DFT results

With PBEsol, we obtain for Na₂TaAs₂ in No. 72 a heat of formation of -0.3 eV/atom.

With r²SCAN with spin–orbit coupling, we obtain for Mn4GeSe8 in R-3m a spin magnetisation of 0.56 T.

With r²SCAN+rVV10, we obtain for BaLaCuTe₃ in No. 62 (at 300 K) a force from third-order IFCs as % of that from second-order IFCs at classical thermal displacements of 22, a Γ_4ph as a percentage of Γ_total for heat-carrying phonons of 11 and a percentage of κ_lat carried by phonon coherences of 15.

With r²SCAN with HSE06 band edges, we obtain for the oxygen vacancy in orthorhombic lutetium molybdate (site 8d at 0.24 0.32 0.48, in the growth that favours it most) a ΔE_f(q = +2) with the Fermi energy at the VBM of -4.44 eV, a ΔE_f(q = +1) with the Fermi energy at the VBM of -0.97 eV, a ΔE_f(q = 0) with the Fermi energy at the VBM of 2.91 eV and a ΔE_f(q = -1) with the Fermi energy at the VBM of 8.60 eV.

Calculations on Y₈AsP₄S₃ in No. 166 with r2SCAN yield a number of electrons in occupied 4d states per Y atom of 2.0, a number of electrons in occupied 4s states per As atom of 1.5, a barycentre of the filled part of the As 4s band referenced to the Fermi energy of -11.28 eV, a number of electrons in occupied 4p states per As atom of 4.0, a barycentre of the filled part of the As 4p band referenced to the Fermi energy of -3.08 eV and a number of electrons in occupied 3p states per P atom of 4.0.

With an estimate of Ce³⁺'s light (r²SCAN+U ΔSCF and a learned potential's force constants), we obtain for BaSrSiO₄ in No. 143 (remark: in a strongly distorted host) a Ce(III) luminescence Stokes shift (est.) of 0.25 eV and an estimated FWHM of each of the two Ce³⁺ emission bands at 300 K of 204 meV.

Calculations on the (100) surface of Ti4Ni4Si7 in I4/mmm (no spin) with r2SCAN yield a surface energy γ of 2.0 J/m².

With r²SCAN+rVV10, we obtain for BiPtTe in No. 31 an average interband contribution to Im(ε) in the 800–2500 nm range of 21.

Calculations on Cs₄CaZn₃F₁₂ in No. 166 with r2SCAN yield a heat of formation of -3.0 eV/atom.

With r²SCAN+rVV10, we obtain for amorphous Si62B21Zr17 oxide (remark: a learned potential made the glass; this method failed its lab check; its conductivities tend to be low) an Allen–Feldman (AF) thermal conductivity at T = 300 K of 0.723 W/(m·K) and a 300 K thermal diffusivity of 0.413 mm²/s.

With HSE06 with spin–orbit coupling, we obtain for n-type carriers in Ba₂GaTaO₆ in No. 225 an absolute Seebeck coefficient S(T = 600 K) at doping level N = 1e+18 cm⁻³ of -739 μV K⁻¹, an absolute Seebeck coefficient S(T = 600 K) at doping level N = 1e+19 cm⁻³ of -541 μV K⁻¹, an absolute Seebeck coefficient S(T = 600 K) at doping level N = 1e+20 cm⁻³ of -346 μV K⁻¹ and an absolute Seebeck coefficient S(T = 600 K) at doping level N = 1e+21 cm⁻³ of -171 μV K⁻¹.

Calculations on NaRa3PdO6 in R-3c with r2SCAN yield a PDOS(E_F) of radium 6d orbitals per eV per atom of Ra of 0.068, a PDOS(E_F) of palladium 4d orbitals per eV per atom of Pd of 1.39 and a PDOS(E_F) of oxygen 2p orbitals per eV per atom of O of 0.67.

Calculations on Li₂SiTeO₆ in No. 146 with PBE0-1/3 yield a computed largest E_g near the Fermi energy of 7.211 eV and a computed HOMO-LUMO energy gap ΔE_HL of 7.211 eV.

With r²SCAN+rVV10, we obtain for RbNpSn2Br8 in P2/m a site-projected magnetic moment of Np of 3.75 μ_B.

With LDA, we obtain for Tl₃BiSe₄ in No. 139 an electronic DOS in a window of about ±0.2 eV centered on the Fermi energy of 0.455 states/eV per atom, an isotropic shear modulus μ (Hill approximation) of 16.86 GPa, a Young's modulus (Voigt–Reuss–Hill average) of 45.82 GPa, an elastic stiffness constant C11 of 100.7 GPa, an elastic stiffness constant C12 of 40.06 GPa and an elastic stiffness constant C13 of 33.41 GPa.

With HSE06, we obtain for pyrochlore gadolinium hafnate a computed direct band gap of 5.04 eV and a computed band gap with SOC of 4.97 eV.

Calculations on the neutral oxygen vacancy in BaV₃O₈ in No. 11 (site 2e at 0.17 0.25 0.07, O-rich) with r²SCAN+U yield a change in total magnetic moment of 2 μ_B.

Calculations on C7H12O10SZn in Cc with HSE06 yield a computed direct band gap of 4.29 eV and a computed band gap with SOC of 4.29 eV.

With rev-vdW-DF2, we obtain for vanadium ditelluride in No. 164 an electronic DOS in a window of about ±0.4 eV centered on the Fermi energy of 0.849 states/eV per atom, a spin polarization near the Fermi level of 21.20 % and a maximum local spin moment of 0.785 μ_B.

Calculations on MgPt₆Zn in No. 123 with r2SCAN yield an ε_2 at 3 eV excluding the intraband (Drude) term of 12 and an ε_2 at 5 eV excluding the intraband (Drude) term of 4.6.

Calculations on NiAs-type MgSe in P63/mmc (at 300 K) with r2SCAN yield a lattice thermal conductivity (k_L) of 4.9 W/(m·K), an isotopically pure lattice thermal conductivity of 5.1 W/(m·K), a phonon thermal conductivity κ_ph in grains of size 100 nm of 4.0 W/(m·K), a thermal diffusivity of the lattice of 2.6 mm²/s, a C_V/V of 1.89 MJ/(m³ K) and a heat-capacity-weighted anharmonic linewidth-to-frequency ratio in percent of 2.8.

Calculations on orthorhombic silicon diarsenide with r²SCAN+rVV10 yield a formation energy relative to the convex hull of 0.0 meV per atom, a cohesive energy per atom of 3.75 eV/atom and a theoretical density of 4.23 g/cm³. In experiments on it, the density is 4.3 g/cm³.

Calculations on the (010) surface of MgHf₂N₃ in No. 62 with r2SCAN yield a surface energy γ of 1.5 J/m².

Calculations on the (101̄4) surface of FeIn(BO₃)₂ in No. 148 (O termination above O and FeInB₂O₂) with r²SCAN+U yield a surface energy γ of 0.9 J/m².